Computed values

With DFT-HSE06, we obtain for SrLu2Se4 (space group No. 62) a calculated band gap of 2.24 eV.

As measured, ScCuO2 (R-3m) has an optical gap of 3.88 eV (3-layer polytype, powder, UV-vis absorption spectra). Calculations on delafossite ScCuO2 (space group R-3m) with B1WC yield a calculated band gap of 3.61 eV.

With DFT-HSE06, we obtain for Sr3GeO5 (space group P-43m) a calculated band gap of 3.84 eV.

Calculations on Na2Pu2O7 (space group No. 12) with DFT-HSE06 yield a calculated band gap of 1.86 eV.

With DFT-r2SCAN, we obtain for ordered MgZr0.5Ti0.5N2 (space group No. 10) a calculated band gap of 0.91 eV.

With GFN1-xTB (tight binding), we obtain for TiSi3C4 (space group No. 156) (under uniaxial strain of +2.4% in the [1-100] direction) a calculated band gap of 0.51 eV.

With DFT-HSE06, we obtain for BaAuSn2As (space group No. 63) a calculated band gap of 0.00 eV.

With revPBE+D3, we obtain for WCl6 (space group R-3) a calculated band gap of 1.67 eV.

Calculations on Cs2Am3O6 (space group C2/m) with DFT-HSE06 yield a calculated band gap of 0.10 eV.

Calculations on MoN2F4 (space group P-1) (+1.6% uniaxial strain along [100], other dimensions held) with DFT-HSE06 (remark: doubtful: a control may not isolate what it is meant to, or may not be quite as described) yield a calculated band gap of 2.19 eV.

In experiments on ZnS0.5Te0.5 (alloy), the band gap is 2.36 eV. Calculations on ordered ZnS0.5Te0.5 (space group No. 160) with DFT-r2SCAN yield a calculated band gap of 0.78 eV.

With GW (G0W0 from r2SCAN), we obtain for norsethite barium magnesium carbonate (space group No. 167) a calculated band gap of 7.90 eV.

With DFT-HSE06, we obtain for a film with its surfaces parallel to the (10-10) planes of Ti3In3Al2 (thickness ≈ 13 Å, indices referred to the ordered cell, Ga substituted for the outermost Al) a calculated band gap of 0.00 eV.

With DFT-PBEsol, we obtain for ordered In0.5Al0.5Sb (space group No. 21) a calculated band gap of 0.00 eV.

Calculations on Li2BeSiS4 (space group No. 82) with DFT-HSE06 yield a calculated band gap of 4.24 eV.

With HISS+SOC, we obtain for Rb2Ca2SbBi (space group No. 99) a calculated band gap of 1.56 eV.

Calculations on CaMg2As2O8 (space group No. 147) with r2SCAN+rVV10 yield a calculated band gap of 4.38 eV.

In the lab, KTaO3 (Pm-3m) shows a band gap of 3.5 eV (n-type). Calculations on KTaO3 (space group Pm-3m) with DFT-HSE06 yield a calculated band gap of 3.52 eV.

Calculations on PuBrCl2 (space group No. 9) with DFT-HSE06 yield a calculated band gap of 3.27 eV.

Calculations on Zr5Ru (space group No. 123) with DFT-r2SCAN yield a calculated band gap of 0.00 eV.

With DFT-HSE06, we obtain for V3W2 (space group No. 139) a calculated band gap of 0.00 eV.

With DFT-HSE06, we obtain for CsKPuCl6 (space group P-31c) a calculated band gap of 2.96 eV.

Calculations on ThCu4Ag (space group No. 216) with DFT-r2SCAN yield a calculated band gap of 0.00 eV.

Calculations on RbLiMg(BH4)4 (space group No. 41) with DFT-HSE06 yield a calculated band gap of 7.77 eV.

Calculations on V2CrRh5 (space group No. 8) with r2SCAN+rVV10 yield a calculated band gap of 0.00 eV.

Calculations on B2 ScZn (space group Pm-3m) with WC yield a calculated band gap of 0.00 eV.

Calculations on FeNi7Pd2 (space group P2/m) with DFT-r2SCAN yield a calculated band gap of 0.00 eV.

Calculations on AlBP2 (space group P-4m2) (-0.5% biaxial strain in the (001) plane) with B3LYP yield a calculated band gap of 2.01 eV.

With DFT-HSE06, we obtain for BaIr2Ga5 (space group Immm) (+1.5% shear strain between [001] and [100]) a calculated band gap of 0.00 eV.

Calculations on C11H8Cl4N3ORe (space group No. 2) with DFT-HSE06 yield a calculated band gap of 1.98 eV.

Calculations on Sc2W (space group I4/mmm) (on the lattice of U2W) with DFT-HSE06 yield a calculated band gap of 0.00 eV.

Calculations on KSmMgCl6 (space group No. 163) with DFT-HSE06 (remark: 4f levels left out) yield a calculated band gap of 6.47 eV.